DFT results

HSE06 predicts that B<sub>2</sub>O<sub>3</sub> [P3<sub>2</sub>] has a computed electronic band gap of 8.41 eV. In the lab, B2O3 (phase not stated) shows a band gap of 9.0 eV.
r²SCAN gives Ni4NdAs3 [P4/mmm, #123] (remark: 4f levels left out) a computed electronic band gap of 0.00 eV.
PBEsol gives Na<sub>4</sub>Mg<sub>2</sub>SeS<sub>3</sub> [Fmm2] (+4.5% [010] uniaxial strain, lateral dimensions fixed) a frequency of the lowest Γ-point optical mode (negative values denote imaginary frequencies) of 79.91 cm^-1, a one-third of the trace of the high-frequency dielectric tensor of 3.604 and a zero-frequency electronic refractive index (directional average) of 1.898.
r²SCAN predicts that W3Re2 [R-3m] has a density of states within about 0.2 eV of the Fermi energy of 0.640 states/eV per atom, a G<sub>Hill</sub> of 171.4 GPa, an E<sub>Hill</sub> of 440.9 GPa, an elastic constant C<sub>11</sub> of 581.7 GPa, an elastic constant C<sub>12</sub> of 247.8 GPa and an elastic constant C<sub>13</sub> of 209.2 GPa.
phonons alone in PBEsol, at 300 K predicts that WSi [P2<sub>1</sub>3] has an electronic mean free path ℓ at room temperature of 2.0 nm.
r²SCAN predicts that Os<sub>2</sub>BeSi [Fm-3m] has a formation energy of -0.30 eV/atom.
HSE06@PBE predicts that KLaS<sub>2</sub> [R-3m] (at 4.5 gigapascals) has a computed lowest direct band-gap energy E<sub>dir</sub> of 3.617 eV.
PBE gives a (11-20)-oriented surface of CdZnO<sub>2</sub> [R3m] (film thickness 10.1 Å) an E<sub>vac</sub> − E<sub>CBM</sub> of 4.96 eV.
r²SCAN predicts that CuLi4TeO6 [C2/m, #12] has a total magnetic moment per atom of 0.00 Bohr magnetons per atom.
PBE gives Ba<sub>2</sub>ZrNbO<sub>6</sub> [P4/mmm] a density of states within about 0.2 eV of the Fermi energy of 0.214 states/eV per atom.
r2SCAN+U gives CuNi(BO<sub>3</sub>)F [Pc] a maximum atomic magnetic moment μ<sub>max</sub> of 1.70 Bohr magnetons, a μ<sub>0M</sub> of 0.00 T and a min(E<sub>non</sub>-FM) − E<sub>FM</sub> of -13.2 meV per magnetic atom.
PET-OMAD-S (machine-learned potential) gives half-Heusler LuPtSb a G<sub>Hill</sub> of 48.93 GPa, an E<sub>Hill</sub> of 126.5 GPa, an elastic constant C<sub>11</sub> of 168.2 GPa, an elastic constant C<sub>12</sub> of 68.36 GPa, an elastic constant C<sub>44</sub> of 48.27 GPa and a Γ-point frequency of the computational cell's topmost phonon branch of 167.8 cm^-1.
r²SCAN gives TlLuSi2O7 [C2] an optical dielectric constant of 3.58, a min ω<sub>opt</sub>(Γ) of 72 cm^-1 and a maximum zone-center phonon frequency with LO-TO splitting of 1166 cm^-1.
r2SCAN+rVV10 predicts that BiGaSe3 [C2/m] has a formation energy of -0.48 eV/atom.
r2SCAN+rVV10 predicts that Sr2PdWO6 [P21/c] has a total magnetic moment per atom of 0.00 Bohr magnetons per atom.
VASP (PBEsol with hybrid band edges) gives niobium-doped WSe<sub>2</sub> with a dopant concentration of 10^20.35 cm⁻³, annealed at 675 °C after growth at 800 °C, an anion share of 0.6 and a hydrogen partial pressure of 10^−4 bar (remark: in holes, at the solubility limit) a log10 of the doping limit in cm⁻³ of 20.59.
r²SCAN predicts that HoZnSiH [P4/nmm] has a formation energy of -0.58 eV/atom.
r²SCAN predicts that BiSe2 [C2/m] has a density ρ of 6.59 g/cc, an energy relative to competing phases of 32 meV atom⁻¹ and a cohesive energy of the solid of 2.77 eV/atom.
r²SCAN gives Rb3Sb7 [P63] a density ρ of 3.85 g/cc, an energy relative to competing phases of 23 meV atom⁻¹ and a cohesive energy of the solid of 2.36 eV/atom.
r²SCAN predicts that ThSbTe [Immm] has a −Re(ε)/Im(ε) at a wavelength of 633 nm of 0.00, a 633 nm reflectivity of 32 % and a T<sub>vis</sub> (daylight, 10 nm thick film) of 40 %.
HSE06@PBE gives 3C-SiC (+0.8% axial strain in the [110] direction) a computed electronic band gap of 2.20 eV. Measurements on unstrained SiC (F-43m) find a band gap of 2.3 eV.
r²SCAN gives Sr<sub>2</sub>AsCl [C2/c] a computed electronic band gap of 1.65 eV.
r²SCAN gives Y2WO6 [Cm] a bulk modulus of 177 GPa.
r²SCAN gives TlYSe<sub>2</sub> [I4/mcm] a density ρ of 6.214 g/cc, a mean distance to the closest neighbouring atom of 2.943 Å, a unit-cell edge length a of 8.039 Å, a lattice constant c of 7.463 Å and a mean distance between the yttrium site and the 4 closest atoms of 2.758 Å. In experiments on TlYSe2 (monoclinic), the density is 6.34 g/cm³ (X-ray).
VASP (PBEsol with hybrid band edges) gives BP containing 10^18.87 Be atoms/cm³, grown at 1100 °C and anion richness 0.33 (0 = anion-poor, 1 = anion-rich) a log₁₀(p/cm⁻³) of 18.60, an acceptor ionization energy E<sub>A</sub> of 0.0792 eV, a log10 of the compensating charge density in e/cm³ of 14.02 and a supersaturation of the dopant of -0.128 eV.
r2SCAN+rVV10 gives K<sub>2</sub>Cu<sub>2</sub>HfTe<sub>4</sub> [C222] a formation energy of -0.83 eV/atom.
HSE06 predicts that BiSe [I-4] has a computed electronic band gap of 0.00 eV.
PET-MAD-S 1.6 (machine-learned potential) predicts that L12 Au3Pd [Pm-3m] has an average volume per atom of 17.1 Å³/atom.
r²SCAN gives CsCuSe [Cmcm] a computed minimum direct energy gap of 2.15 eV.
r²SCAN gives Cd2P2O7 [P-31m] a density ρ of 4.23 g/cc, an energy relative to competing phases of 90 meV atom⁻¹ and a cohesive energy of the solid of 4.66 eV/atom. In the lab, Cd2P2O7 (P-1) shows a density of 4.965 g/cm³ (288 K).
PBEsol predicts that Si<sub>2</sub>N<sub>2</sub>O [Cmc2<sub>1</sub>] has a formation energy of -1.77 eV/atom. In the lab, it shows a formation enthalpy of -888 kJ/mol (powder, 298.15 K, Knudsen-cell mass spectrometry).
r2SCAN+U predicts that TiVO4 [I41md] has a formation energy of -2.86 eV/atom.